Simulation summary

crystal	symmetry	system	measured	functional	average volume per atom [A^3/atom]
Cu8Ga	I4/mmm, No. 139	-	-	GFN1-xTB (tight binding)	15
Li2CdSiTe2Se2	C2	-	-	PBEsol	26
TiIn4N5	I-4m2, No. 119	-	-	HSE06	15
Ag2SeI4	I4/m, No. 87	-	-	optB88-vdW	36
Be3Zn3Te4Se2	P1, No. 1	-	-	HSE06	24
LiZr2N3	Cmcm, No. 63	-	-	HSE06	14
HgBe3O4	I-4m2, No. 119	-	-	r2SCAN+rVV10	9
RhSi	P21/c	-	volume = 13.04 Å³/atom (diffraction)	PET-OMat (a learned potential that was trained on PBE), at its own relaxed structure and not DFT's	13
RbKOsO2F4	Cm, No. 8	under 8 GPa pressure	-	r2SCAN	13
BiF3	P6_3/mmc, No. 194	under 7.5 GPa pressure	BiF3 (Fm-3m) at ambient pressure: volume = 12.09 Å³/atom (295 K, diffraction)	PBEsol+D3(BJ)	12
Ag16PbMg7Ge8Se32	P1	-	-	HSEsol	25
Ca2BiNbO6	C2/m, No. 12	-	-	r2SCAN	14
Y6GaAl2	Immm, No. 71	-	-	r2SCAN	28
Ta5Ru6Pd	Immm, No. 71	-	-	r2SCAN	16
Fe2W2O9	Cmc21	-	-	r2SCAN+U	14
Ge3C2	Imm2, No. 44	-	-	SevenNet-0 (machine-learned potential)	14
Zn2CdS3	Cmc2_1, No. 36	-	-	SevenNet-0+D3(BJ) (machine-learned potential)	21
Mg4Te3S	P-43m, No. 215	-	-	vdW-DF2	33
Rb2Se5	P2_12_12_1, No. 19	-	volume = 32.22 Å³/atom (diffraction)	r2SCAN+rVV10	31
Pd2AuZn3	P4/mmm	at 10 GPa	-	r2SCAN	14
TiNi	I4/mmm, No. 139	-	TiNi (P21/m): volume = 13.70 Å³/atom (diffraction)	r2SCAN	13
Sr3Cu4Ge4	Immm, No. 71	-	-	r2SCAN	21
Nd2O2S	P-3m1, No. 164	-	volume = 18.31 Å³/atom (diffraction)	r2SCAN+rVV10	18
HfTiNb2Ge2	Fmm2	-	-	PBEsol	17